According to r2SCAN with hybrid band edges, a 4H-SiC channel with a Ba0.5Zr0.5O1.29N0.14 dielectric (remark: a learned potential made the glass) has an Ev(4H-SiC) - Ev(Ba0.5Zr0.5O1.29N0.14) of 1.031 eV.
At the r2SCAN level, Nb14WPd [Cmmm] shows a mean atomic volume of 17.6 A^3/atom.
At the Stillinger-Weber (force field) level, zinc-blende GaN [F-43m] (+2.25% uniaxial strain along [111]) shows a mean atomic volume of 11.6 A^3/atom. Measurements on unstrained GaN (P63mc) find a volume of 11.52 Å³/atom (diffraction).
According to r2SCAN, Li(O2)4 [R-3m] has a reflectance dip wavelength of 650 nm and a reflectance at the dip of 3 %.
At the r2SCAN shifted to the HSE06 gap level, Ca6N3IF2 [P-3m1] shows a theoretical absorption edge offset above Eg of 0.36 eV, an absorption threshold for vertical transitions at α = 10 μm⁻¹ of 3.55 eV, a 589 nm absorption coefficient due to k-conserving transitions of 0.00 per μm and a maximum theoretical PV efficiency for a 0.5-micrometer-thick absorber (direct absorption only) of 4.7 %.
According to r2SCAN, Ca6AgGa2 [P42/mnm] has an interband imaginary permittivity ε″ at 0.5 eV of 60, an interband imaginary permittivity ε″ at 0.75 eV of 58, an interband imaginary permittivity ε″ at 1 eV of 56, an interband imaginary permittivity ε″ at 1.25 eV of 36, an interband imaginary permittivity ε″ at 1.5 eV of 25 and an interband imaginary permittivity ε″ at 2 eV of 12.
According to r2SCAN, Ti2TaZn2 [I4/mmm] has a logarithmic volume derivative of the magnetic moment of 0.92.
According to r2SCAN, Zr6CoBi2 [P-62m] has an interband imaginary permittivity ε″ at 0.5 eV of 49, an interband imaginary permittivity ε″ at 0.75 eV of 32, an interband imaginary permittivity ε″ at 1 eV of 29, an interband imaginary permittivity ε″ at 1.25 eV of 32, an interband imaginary permittivity ε″ at 1.5 eV of 27 and an interband imaginary permittivity ε″ at 2 eV of 20.
At the r2SCAN level, YCu3Au2 [P6/mmm] shows an interband imaginary permittivity ε″ at 3 eV of 8.2 and an interband imaginary permittivity ε″ at 5 eV of 5.4.
At the r2SCAN+rVV10 level, Tl3CuTe2Se6 [C2/m] shows an electric field gradient Vzz at Cu of -0.30 ×10²¹ V/m², a copper electric field gradient (EFG) asymmetry parameter of 0.01, a Cu quadrupolar coupling magnitude of 1.61 MHz, a highest NQR transition frequency for Cu of 0.807 MHz, an electric field gradient Vzz at Te of -5.48 ×10²¹ V/m² and a tellurium electric field gradient (EFG) asymmetry parameter of 0.10.
At the SCAN+rVV10 level, the (100) surface of Rh2Si [Pnma] (10.7 Å film) shows a work function of 4.52 eV.
At the r2SCAN+rVV10 level, Na2AgCuBr6 [P1] shows a net spin moment of 0.00 μ_B/atom.
According to r2SCAN+rVV10, BiInTe3 [P21/m] has an In quadrupolar coupling magnitude of 174 MHz and a highest NQR transition frequency for In of 28.8 MHz.
According to r2SCAN+U, ScWO4 [Cmmm] has a mean Sc Bader volume of 8.3 Å³, a mean W Bader volume of 10.0 Å³ and a mean O Bader volume of 13.0 Å³.
At the r2SCAN+rVV10 level, KCaCl3 [Pm-3m] shows an electron DOS effective mass of 0.46 m_e, an effective density of states in the conduction band at 300 K of 7.9e+18 per cm³, a gap to the next-higher conduction band of 0.71 eV, a hole effective mass mh* of 2.3 m_e, a hole DOS effective mass of 8.8 m_e and a valence band effective density of states Nv at 300 K of 6.6e+20 per cm³.
At the r2SCAN level, YSc3Ag4 [P4/mmm] shows an abs. cross section per particle volume (small sphere in water, 400–700 nm) of 29 μm²/μm³ and an abs. cross section per particle volume (small sphere in water, 700–1350 nm) of 9.5 μm²/μm³.
According to HSE06, Co4Cu5 [I4/mmm] has a net spin moment of 0.88 μ_B/atom.
According to r2SCAN+U, Cs2WOF5 [I4mm] has a mean atomic volume of 21.4 A^3/atom.
At the r2SCAN level, a dilute Sn solute in CaPd2P2 [I4/mmm] (remark: it replaces P) shows an enthalpy of dissolution per solute atom at saturation of 0.94 eV and a change in volume on solute incorporation of 15.2 Å³ per solute atom.
According to r2SCAN, CaPb2Se3 [I4/mmm] has a formation energy from the elements of -1.22 eV atom⁻¹.
According to r2SCAN, Mn5Sn [P-62m] has a formation energy from the elements of 0.01 eV atom⁻¹.
According to HSE06, SiC7 [Cm] has a theoretical Eg (direct) of 4.139 eV.
At the PBEsol level, Nb2MnRu [Fm-3m] shows a wavenumber of the lowest-lying optical phonon at the Brillouin zone centre (negative if imaginary) of 180.2 cm^-1.
At the r2SCAN level, a neutral Pd vacancy in Ba2CaPd3O6 [Fmmm] (site 16n at 0.16 0 0.15, Pd-rich) shows an energy of formation with atoms fixed at their unrelaxed positions of 3.14 eV.
At the r2SCAN level, Au2Zn3Sn2 [P63/mmc] shows a minimum Zn–Zn interatomic distance of 2.55 angstrom, a NN Au–Zn separation of 2.59 angstrom and a NN Au–Sn separation of 2.81 angstrom.
According to TM, ordered HgSe0.5Te0.5 [P-4m2] (P-4m2 atomic arrangement with 33% mixed pairs) has a theoretical Eg of 0.00 eV.
According to r2SCAN+rVV10, Cs2GeI2Cl4 [I4/mmm] has an E_above_hull of 29 meV per atom, a cohesive energy Ec of 2.99 eV atom⁻¹, a ρ_calc of 4.12 g/cc and an energy of formation including the spin-orbit interaction of -1.454 eV atom⁻¹.
At the r2SCAN level, Ba6Sr8Ir [R-3] shows a net spin magnetic moment including spin–orbit interaction of 0.63 μB per formula unit.
At the r2SCAN+rVV10 level, Sr3Te2S [P-3m1] shows an electric field gradient Vzz at Te of 4.19 ×10²¹ V/m², a tellurium electric field gradient (EFG) asymmetry parameter of 0.00, an electric field gradient Vzz at S of -1.87 ×10²¹ V/m², a sulfur electric field gradient (EFG) asymmetry parameter of 0.00, a S quadrupolar coupling magnitude of 3.13 MHz and a highest NQR transition frequency for S of 1.57 MHz.
According to r2SCAN, the S 2p core level of wurtzite-stannite Cu2MgSiS4 (reference: 2H-TaS2, in space group 194) has a core-level binding energy referenced to the VBM of 162.30 eV, a core-level shift (CLS) of 1.49 eV, an initial-state component of the XPS chemical shift of 0.63 eV and a final-state relaxation component of ΔBE of 0.86 eV.
According to r2SCAN+SOC, electrons in Th3N4 [R-3m] has an absolute Seebeck coefficient S(T = 600 K) at doping level N = 1e+18 cm⁻³ of -719 uV/K, an absolute Seebeck coefficient S(T = 600 K) at doping level N = 1e+19 cm⁻³ of -520 uV/K, an absolute Seebeck coefficient S(T = 600 K) at doping level N = 1e+20 cm⁻³ of -323 uV/K and an absolute Seebeck coefficient S(T = 600 K) at doping level N = 1e+21 cm⁻³ of -138 uV/K.
At the r2SCAN+U level, NiAl2TeO6 [C2/c] shows an E_above_hull of 70 meV per atom, a ρ_calc of 4.89 g/cc and an energy of formation including the spin-orbit interaction of -2.239 eV atom⁻¹.